Calculated properties

Formula  Symmetry  System  Theory  Remark  Result  observed
RuH₃  Pm3̄m  -  DFT-r2SCAN  -  ρ 7.85 g cm⁻³; energy above the convex hull of competing phases 305 meV atom⁻¹; E_coh per atom 3.02 eV/atom; Fermi-level density of states 0.34 per eV per atom  -
CsInTe2  I4/mcm  -  r2SCAN+rVV10  without LO-TO splitting  top zone-centre optical mode 186 cm⁻¹  -
Sr₂BiTaO₆  Pmm2  keeping the Ba₂BiTaO₆ lattice  DFT-r2SCAN  -  computed band gap 2.1 eV  -
CsRb(SCN)₂  P1  -  DFT-r2SCAN  -  mean sound velocity (Debye average) 1.48 km/s; highest acoustic velocity v_max over all propagation directions 3.87 km/s; minimum acoustic velocity v_min over all propagation directions 0.80 km/s; longitudinal acoustic impedance of the polycrystalline aggregate 7.0 MRayl; Cahill minimum thermal conductivity κ_min at 300 K 0.34 W m-1 K-1  -
KLiHfTe₃  Cmcm  -  r2SCAN, of the electrons alone  -  refractive index 2.984; optical birefringence 1.090  -
Nb2Mo2O11  C2  -  DFT-r2SCAN  -  ΔH_f -2.4 eV/atom  -
fcc Ca  Fm-3m  -  MACE-MPA-0 (machine-learned potential)  -  volume 43 Å3/atom  volume 43.34 Å³/atom (diffraction)
Ra₃In₂O₅Cl₂  I4/mmm  -  DFT-HSE06  -  computed band gap 2.5 eV  -
IrBr₂F₂  Cmmm  -  rev-vdW-DF2  -  net magnetization 0.0 Bohr magnetons per atom  -
aluminum  -  at a pressure of 12 GPa  DFT (LDA)  -  single-crystal elastic constant C44 65.50 GPa; VRH Poisson's ratio 0.313; longitudinal sound velocity v_l (polycrystalline) 8.190 km/s; transverse acoustic velocity v_T in polycrystalline form 4.275 km/s; Debye characteristic temperature from elastic data 588.8 K  Al (Fm-3m) at ambient pressure: longitudinal speed of sound 6374 m/s (isotropic, derived from tabulated elastic moduli), transverse speed of sound 3.1 km/s (273 K), Debye temperature 428 K (compiled low-temperature limit); Al (face-centered cubic, Fm-3m) at ambient pressure: Poisson's ratio 0.34; Al (fcc, Fm-3m) at ambient pressure: C44 28 GPa
2H-tin disulfide  P3̄m1  +1% (0001) biaxial strain  r2SCAN+D3(BJ)  -  electron effective mass m* 0.43 m0  -
beta-vanadium pentoxide  -  -  r2SCAN+U  -  computed band gap 1.9 eV  V2O5 (orthorhombic layered (Pmmn)): optical gap 2.3 eV (single crystal, 300 K, transmission EELS)
BaAlSi  P6̄m2  -  DFT-PBEsol  doubtful  bulk resistivity at room temperature 73 μΩ-cm  -
titanium oxyfluoride  Amm2  -  r2SCAN+U  -  ρ 2.79 g cm⁻³; energy above the convex hull of competing phases 23 meV atom⁻¹  TiOF2 (cubic, Pm-3m): density 3.09 g/cm³ (X-ray diffraction)
marcasite-type ruthenium diarsenide  -  -0.75% (100) biaxial strain  DFT-PBEsol  without LO-TO splitting  top zone-centre optical mode 310 cm⁻¹  -
V₃Fe₂SiC₃  P4/mmm  -  DFT-r2SCAN  -  largest local moment 1.63 μB; magnetic polarization J 0.00 T; modulus of the electron spin polarization P(E_F) 0.0 %; min(E_non-FM) − E_FM -48.4 meV per magnetic atom  -
Li5Cr3O8  F222  -  r2SCAN+U  -  ρ 3.96 g cm⁻³; energy above the convex hull of competing phases 30 meV atom⁻¹; Fermi-level density of states 0.21 per eV per atom  -
Zr₅InSb₂  I4/mcm  pair: In Sb  PET-MAD, in a cluster expansion on structures that the potential relaxed and DFT didn't  or higher  complete disordering temperature (MLIP-based cluster expansion) 4000 K  -
RbAgBr₃  P2₁/c  -  DFT-r2SCAN  -  net magnetization 0.0 Bohr magnetons per atom  -
ScAlN2  P-4m2  -  PET-MAD-S 1.6 (machine-learned potential)  -  volume 12 Å3/atom  -
BiWO₃  Pm3̄m  -  DFT-r2SCAN  -  current spin polarization P (majority minus minority) 0.0 %; lowest Drude plasma frequency in any crystal direction 4.76 eV; intraband plasma frequency maximised over crystal directions 4.76 eV; ρλ figure of merit 10.2 10⁻¹⁶ Ω m²; resistivity–mean free path product along the most favorable axis 10.2 10⁻¹⁶ Ω m²; ρλ along the worst axis 10.2 10⁻¹⁶ Ω m²  -
elpasolite Cs2NaScBr6  Fm-3m  -  r2SCAN+rVV10  -  ρ 4.08 g cm⁻³; energy above the convex hull of competing phases -12 meV atom⁻¹; E_coh per atom 3.61 eV/atom  -
Na₄MgFe₂As₄  I4̄2m  -  r2SCAN+rVV10  -  ρ 3.77 g cm⁻³; E_coh per atom 3.00 eV/atom  -
magnesium borohydride  P3̄m1  orbitals: B H Mg  r2SCAN+rVV10  -  exfoliation energy (E_exf) 8.5 meV/Å^2; monolayer VBM B(s) fraction 1 %; B p-projected share of the highest occupied states of the isolated monolayer 52 %; monolayer VBM H(s) fraction 46 %; monolayer VBM Mg(s) fraction 0.0 %; B s-orbital character of the CBM in the freestanding monolayer 28 %  -